Simulation summary

GaAlO3 (#12), randomly substituted solid solution | r2SCAN meta-GGA | E_mix 5.6 meV per atom | regular-solution interaction parameter 0.056 eV per shared site | crystal density 4.84 g cm⁻³ | departure of the cell volume from Vegard's law (positive if larger) 0.0 %
F8NbRa2 (#8) | r2SCAN meta-GGA | distance between the nearest niobium and fluorine atoms 1.98 Å | distance between the nearest radium and fluorine atoms 2.70 Å
CdN3O6Tl (#146) | r2SCAN shifted to the HSE06 gap | lowest photon energy with direct absorption coefficient α_dir ≥ 1 μm⁻¹ 3.93 eV | calculated absorption onset energy minus bandgap 0.07 eV | lowest photon energy with direct absorption coefficient α_dir ≥ 10 μm⁻¹ 4.87 eV | optical absorption coefficient for vertical transitions at a wavelength of 589 nm 0.00 per μm | ideal solar cell efficiency η (thickness L = 0.5 μm, direct absorption) 0.1 %
Au3Ba2MnSb4 (#115) | r2SCAN+rVV10 | volume per atom 26 Å³/atom
AgLaMn2O9Sr3 (#150) | r2SCAN meta-GGA | largest site-resolved magnetic moment 2.47 Bohr magnetons | magnetic polarization J 0.00 T | energy advantage of parallel spin alignment over the best alternative arrangement -9 meV per magnetic atom
As4Pd3SnSr2 (#115) | r2SCAN meta-GGA | volume-normalised absorption cross-section of a small spherical particle in water over 400–700 nm 19 μm²/μm³ | volume-normalised absorption cross-section of a small spherical particle in water over 700–1350 nm 7.6 μm²/μm³
TiO (Cm) | r2SCAN+U | ħω_p 1.88 eV | √⟨v_F²⟩ 3.82 ×10⁵ m/s | bulk resistivity × electron mean free path 54.9 ×10⁻¹⁶ Ω m² | lowest plasma frequency ωp 0.69 eV | highest plasma frequency ωp in any direction 2.93 eV | ρ × λ (best axis) 23.4 ×10⁻¹⁶ Ω m²
B4V3 (#71), at 2 GPa | DFT (PBEsol) | volume per atom 8 Å³/atom; vs measured: B4V3 (Immm) at ambient pressure: volume 8.52 Å³/atom (diffraction)
stannite CCdTS (#121) | SevenNet-0 (machine-learned potential) | volume per atom 22 Å³/atom
Rh3Zn2Ga (Cmmm) | r2SCAN meta-GGA | interband contribution to ε2 at 3 eV 12 | interband contribution to ε2 at 5 eV 4.1
BCo2RuSc (#123) | r2SCAN meta-GGA | ΔHf -0.3 eV atom⁻¹
LaLuCu2O2S2 (P4mm) | r2SCAN meta-GGA | ΔHf -2.2 eV atom⁻¹
B6CaCo2 (#71) | r2SCAN meta-GGA | ρλ product along the least favorable axis 53.5 ×10⁻¹⁶ Ω m²
zirconium trisulfide (#11) | r2SCAN+rVV10 | shear modulus μ 26 GPa | Young's modulus E 65 GPa
Ce2N6PuSr3 (#12) | r2SCAN meta-GGA | volume per atom 17 Å³/atom
Ag2AuLa5 (#140) | r2SCAN meta-GGA | energy above the convex hull 49 meV per atom | E_coh per atom 3.93 eV atom⁻¹ | crystal density 7.54 g cm⁻³ | energy of formation including the spin-orbit interaction -0.335 eV atom⁻¹
MnTe4Ti (#164), -1.5% biaxial strain in the (0001) plane | HSE06 hybrid DFT | calculated VBM–CBM gap 0.0 eV
Ag4CuPd5 (#123) | PET-OMat-S (machine-learned potential) | Hill-averaged shear modulus GH 36.49 GPa | Young's modulus (Voigt–Reuss–Hill average) 99.81 GPa | elastic constant C11 177.4 GPa | elastic constant C12 79.22 GPa | elastic constant C13 117.9 GPa | elastic constant C33 146.6 GPa
Al2Se4Sr (#66) | r2SCAN meta-GGA | ΔHf -1.5 eV atom⁻¹
Cu8ScZn4 (#139) | r2SCAN meta-GGA | bare Drude plasma energy 5.83 eV | unscreened plasma energy (minimum over polarisation directions) 5.30 eV | lowest plasmon energy 12.02 eV | plasmonic figure of merit −ε′/ε″ at 633 nm 1.2 | fraction of incident sunlight absorbed by an opaque specimen 26 % | visible transmittance T_vis at a film thickness of 10 nm 33 %
ErAgTe2 (P-421m) | r2SCAN+rVV10 and r2SCAN | maximum longitudinal piezoelectric coefficient e33* 0.30 C/m² | longitudinal d_max 4.0 pC/N | maximum piezoelectric strain constant in shear 13.8 pC/N | absolute hydrostatic piezoelectric constant dh 0.0 pC/N | longitudinal g_max 25.4 mV m/N | maximum thickness-mode electromechanical coupling coefficient k_t² 0.6 %
CrMoW (#156) | r2SCAN meta-GGA | L* (CIELAB colour) 81 | CIE a* -1 | CIELAB b* 0.00 | chroma C* 1
MgCdO2 (Pmmn) | MS0 | electron effective mass 0.24 m₀
LiI(100) grown on Y6WO12(11-20) | r2SCAN+rVV10 with HSE06 band edges | band offset VBM(LiI) − VBM(Y6WO12) 0.221 eV | band offset CBM(LiI) − CBM(Y6WO12) 0.768 eV